Computed values

* Bi3YO6 (space group No. 148): r2SCAN meta-GGA electronic permittivity 5.10, lowest optical vibration at Γ 44 cm⁻¹, highest vibration at Γ, with the longitudinal shift 630 cm⁻¹
* Mg(HSO4)2·H2O (space group No. 14): r2SCAN+rVV10 electron mass within layers 0.53 m_e, electron density of states mass 0.53 m_e, effective density of conduction states at 300 K 9.8e+18 per cm³, distance to the next conduction band 0.49 eV, hole mass 18 m_e, hole mass within layers 12 m_e
* Au3Ag3Sn2 (space group P-6m2), on the lattice of Ni3Ag3Sn2: HSE06 hybrid DFT density of states within about 0.2 eV of the Fermi level 0.195 states/eV per atom
* Bi4RhNiLa2 (space group No. 115): r2SCAN+rVV10 energy of formation -0.67 eV per atom
* WC-type niobium nitride (space group No. 187), Se as a dilute alloying solute: r2SCAN meta-GGA (remark: it replaces N) heat of solution at saturation 3.90 eV, change of volume 13.9 Å³ per solute atom
* HgBrI (space group Cmc21), at 4 GPa: HSE06+D3(BJ) calculated band gap 1.88 eV [experiment: HgBrI (alloy, Cmc21) at ambient pressure: band gap 2.7 eV (approximate absorption edge from UV-vis diffuse reflectance)]
* ordered ZnS0.8Te0.2 (space group No. 82): PBEsol+D3 hole mass (harmonic mean over directions) 0.358 m_e
* Sc2SbS (space group R3m): r2SCAN meta-GGA nearest neighbours (Sc–S) 2.62 Å, nearest neighbours (Sc–Sb) 2.91 Å
* Sn4Au2Pd (space group No. 166): HSE06 hybrid DFT lowest optical phonon at the zone centre (negative if imaginary) 16.74 cm⁻¹
* PuCa6O8 (space group No. 225): HSE06 hybrid DFT calculated band gap 3.61 eV
* Ca2GeN (space group No. 63): r2SCAN meta-GGA absorption of a small sphere in water (400 to 700 nm) 25 μm²/μm³, absorption of a small sphere in water (700 to 1350 nm) 5.3 μm²/μm³
* Cd2PAt (space group No. 122): PET-MAD-S 1.6+D3(BJ) (machine-learned potential) energy of formation -0.37 eV per atom
* 3R-tungsten diselenide (space group No. 160), (0001) surface, terminated by Se over W: r2SCAN+rVV10 mean surface energy 0.19 J/m², cleavage energy 24.0 meV/Å², mean tensile surface stress averaged over directions 0.1 N/m
* Ba2PtSi (space group R3m), (11-20) surface, 4.3 Å film: r2SCAN+SOC calculated band gap 0.00 eV
* half-Heusler RhTiSb (space group No. 216): r2SCAN meta-GGA bulk over shear modulus 2.50, longitudinal sound speed 5.46 km/s, transverse sound speed 2.79 km/s, mean sound speed 3.13 km/s, Debye temperature 349 K, minimum lattice thermal conductivity 0.86 W/(m K)
* β′-molybdenum trioxide: HSE06 hybrid DFT calculated band gap 2.76 eV [experiment: MoO3 (Pnma): optical gap 3.05 eV]